Computed values

As2 Cu1 Y2 [P63/mmc, No. 194]
functional: DFT (r2SCAN)
computed band-gap energy: 0.00 eV

C2H2F3NO [P212121, No. 19]
functional: hybrid DFT (HSE06)
computed band-gap energy: 6.77 eV

perovskite ScCrO3
functional: r²SCAN+U+rVV10
computed band-gap energy: 2.89 eV

NaCl-type TmAs
functional: hybrid DFT (HSE06)
remark: 4f levels left out
computed band-gap energy: 0.00 eV

Fe1 Mn3 Si4 [R3, No. 146]
functional: DFT (r2SCAN)
computed band-gap energy: 0.00 eV

Pd9 Rh1 Ti2 [P4/mmm, No. 123]
functional: DFT (r2SCAN)
computed band-gap energy: 0.00 eV

W2Ru5Cu [Amm2]
functional: hybrid DFT (HSE06)
computed band-gap energy: 0.00 eV

In2 Lu4 O9 [P-3c1, No. 165]
functional: hybrid DFT (HSE06)
computed band-gap energy: 4.74 eV

Eu7H12Cl2 [P-6]
functional: hybrid DFT (HSE06)
computed band-gap energy: 2.33 eV

C1 Ca1 Fe1 [P4/nmm, No. 129]
functional: hybrid DFT (HSE06)
computed band-gap energy: 0.00 eV

Ag3 Br1 Cl4 [Cc, No. 9]
functional: hybrid DFT (HSE06)
computed band-gap energy: 0.49 eV

As1 Ga2 In1 P2 [I-4m2, No. 119]
functional: vdW-DF3-opt2
computed band-gap energy: 0.47 eV

monoclinic FeNbO4 [P2/c], +2% biaxial strain in the (001) plane
functional: hybrid DFT (HSE06)
computed band-gap energy: 3.16 eV
measured: unstrained FeNbO4 (monoclinic, P2/c): optical gap 2.04 eV (powder, diffuse reflectance)

Cd1 O2 Sn1 [Imma, No. 74]
functional: DFT (LDA)
computed band-gap energy: 0.59 eV

Hg1 Li1 Rb1 Se2 [I-4m2, No. 119]
functional: hybrid DFT (HSE06)
computed band-gap energy: 1.57 eV

Cu1 La1 Pb1 [P63mc, No. 186], +1.5% (10-10) biaxial strain
functional: r²SCAN+SOC
computed band-gap energy: 0.00 eV

monoclinic double perovskite Sr2YNbO6
functional: GW (G₀W₀@r²SCAN)
computed band-gap energy: 5.42 eV
measured: band gap 3.9 eV (powder, diffuse reflectance)

Al1 Cu2 Ga1 Te4 [Fmm2, No. 42]
functional: hybrid DFT (HSE06)
computed band-gap energy: 1.09 eV
measured: Al1 Cu2 Ga1 Te4 (alloy, I-42d): band gap 1.65 eV (film, optical absorption)

ε1-Cu3Ge [Pmmn, No. 59]
functional: hybrid DFT (HSE06)
computed band-gap energy: 0.00 eV

Cu2HgSiS4 [I-42m]
functional: r²SCAN+rVV10
computed band-gap energy: 0.72 eV

Ca2 Cu4 Ga1 Si3 [P-4m2, No. 115]
functional: DFT (r2SCAN)
computed band-gap energy: 0.00 eV

B2 Bi4 O9 [P21/c, No. 14]
functional: HSEsol
computed band-gap energy: 4.01 eV
measured: band gap 3.02 eV

Co1 Cu2 S4 Sn1 [I-42m, No. 121]
functional: HSE06, corrected for spin-orbit coupling
computed band-gap energy: 1.67 eV

Al1 P3 Si1 [Pnma, No. 62]
functional: DD-r²SCANH
computed band-gap energy: 0.88 eV

CsH3P2O7·H2O [P-1]
functional: hybrid DFT (HSE06)
computed band-gap energy: 7.63 eV

Al1 Ga1 Se4 Sr1 [P4/nbm, No. 125]
functional: DFT (r2SCAN)
computed band-gap energy: 2.29 eV

VMoNi8 [P4/m], +0.8% uniaxial strain along [100]
functional: vdW-DF-C09
computed band-gap energy: 0.00 eV

Cr1 Np1 O6 Y1 [P-31c, No. 163]
functional: hybrid DFT (HSE06)
computed band-gap energy: 2.94 eV

Sc2CrAuC [P4/mmm]
functional: DFT (r2SCAN)
computed band-gap energy: 0.00 eV

Mg1 Ni1 Pt2 [P4/mmm, No. 123], NM calculation
functional: hybrid DFT (HSE06)
computed band-gap energy: 0.00 eV

Cl [C2/m, No. 12]
functional: GLLB-SC
computed band-gap energy: 4.18 eV

Ag5 F8 Sc1 [C2/m, No. 12]
functional: DFT (r2SCAN)
computed band-gap energy: 1.30 eV